First-principles data

SCAN gives RuNiCu (space group Imm2) (at 10 GPa) a computed band gap Eg of 0.00 eV.

HSE predicts that defect chalcopyrite cadmium aluminum selenide has a computed band gap Eg of 3.07 eV. Experiment gives it a band gap of 3.08 eV (13 K, optical energy gap).

HSE predicts that ScAgSnS3 (space group Cmc2_1) has a computed band gap Eg of 1.99 eV.

r²SCAN predicts that Pt6GaGe (space group I-42m) (+1.6% equibiaxial strain in (001)) has a computed band gap Eg of 0.00 eV.

r²SCAN gives SrO (space group Pm-3m) a computed band gap Eg of 3.31 eV. When SrO (Fm-3m) is measured, the band gap is 5.7 eV.

HSE gives InIr2S4 (space group Fd-3m) a computed band gap Eg of 0.00 eV.

AM05 gives TiGa2 (space group Cmmm) a computed band gap Eg of 0.00 eV.

HSE predicts that RuZn2H6 (space group R-3) has a computed band gap Eg of 3.91 eV.

evGW0@r2SCAN gives Ag2SnCdCl6 (space group R3) a computed band gap Eg of 4.52 eV.

HSE gives AgCd2CoF8 (space group Cmmm) a computed band gap Eg of 0.07 eV.

HSE gives ordered InP0.8Sb0.2 (space group Imm2) (under biaxial strain of -3.6% in the (100) plane, other dimensions fixed) a computed band gap Eg of 1.18 eV.

r²SCAN gives AuCoO2 (space group P6_3/mmc) a computed band gap Eg of 0.61 eV.